Calculated properties

crystal & symmetry & system & functional & result & observed \\
\hline
Y4SbTeSe2 & P2/m & - & r2SCAN+rVV10 & permittivity at 633 nm (ε1) 0.55; permittivity at 633 nm (ε2) 4.8 & - \\
Bi2OSe2 & P4/nmm & - & Boltzmann equation in r2SCAN+rVV10 & share of the lattice thermal conductivity that is tunnelling between modes at 300 K by the Boltzmann equation in r2SCAN 10.44 %; mean width of the phonons, as a share of their frequency, in r2SCAN with dispersion forces at 300 K 5.7 %; mean lattice thermal conductivity at 300 K by the Boltzmann equation in r2SCAN 1.84 W/(m K) & - \\
ZnMn3F8 & C222 & at 300 K & r2SCAN+U & cubic forces at classical thermal displacements percent of harmonic 24; four phonon percent of heat carrying phonons scattering 14; tunnelling percent of conductivity 15 & - \\
TiCoY$_{2}$O$_{6}$ & P2$_{1}$/c & - & r2SCAN+U & volume 11 Å³ per atom & - \\
L12 zirconium trialuminide & Pm$\bar{3}$m & - & r²SCAN & energy of formation -0.5 eV per atom & ZrAl3 (I4/mmm): formation enthalpy = -206 kJ/mol (at 298 K, by solution calorimetry) \\
AlZn$_{2}$Mg & P4/mmm & - & r²SCAN & plasma frequency 9.32 eV; rms Fermi velocity 13.6 ×10⁵ m/s; resistivity times mean free path 7.92 ×10⁻¹⁶ Ω m²; lowest plasma frequency 9.07 eV; highest plasma frequency 9.79 eV; resistivity times mean free path along best axis 7.27 ×10⁻¹⁶ Ω m² & - \\
CeLi$_{2}$RbBr$_{6}$ & R$\bar{3}$ & - & HSE06 & calculated band gap 4.8 eV & - \\
La17Sc6CrO36 & P1 & - & r²SCAN & density 5.56 g/cm³; energy above competing phases 84 meV/atom; cohesive energy 6.91 eV/atom & - \\
potassium diuranate & Imma & - & r²SCAN & energy above hull 0.0 meV/atom; cohesive energy 6.03 eV/atom; density 5.93 g/cm³; formation energy with spin-orbit coupling -3.117 eV/atom & K2U2O7 (R-3m): formation enthalpy = -3250.5 kJ/mol (298.15 K, solution calorimetry) \\
Ti$_{2}$VO$_{7}$P & P1 & - & r2SCAN+U & elastic constant (C11) 176 GPa; elastic constant (C12) 121 GPa; elastic constant (C13) 90.7 GPa; elastic constant (C22) 224 GPa; elastic constant (C23) 108 GPa; elastic constant (C33) 222 GPa & - \\
BiAuCa$_{2}$ & Fm$\bar{3}$m & - & r2SCAN with spin–orbit coupling & r2SCAN gap with the coupling 0.00 eV & - \\
Ga$_{4}$In$_{3}$SbAs$_{6}$ & Cm & - & HSE06 & mean electron mass 0.03 electron masses & - \\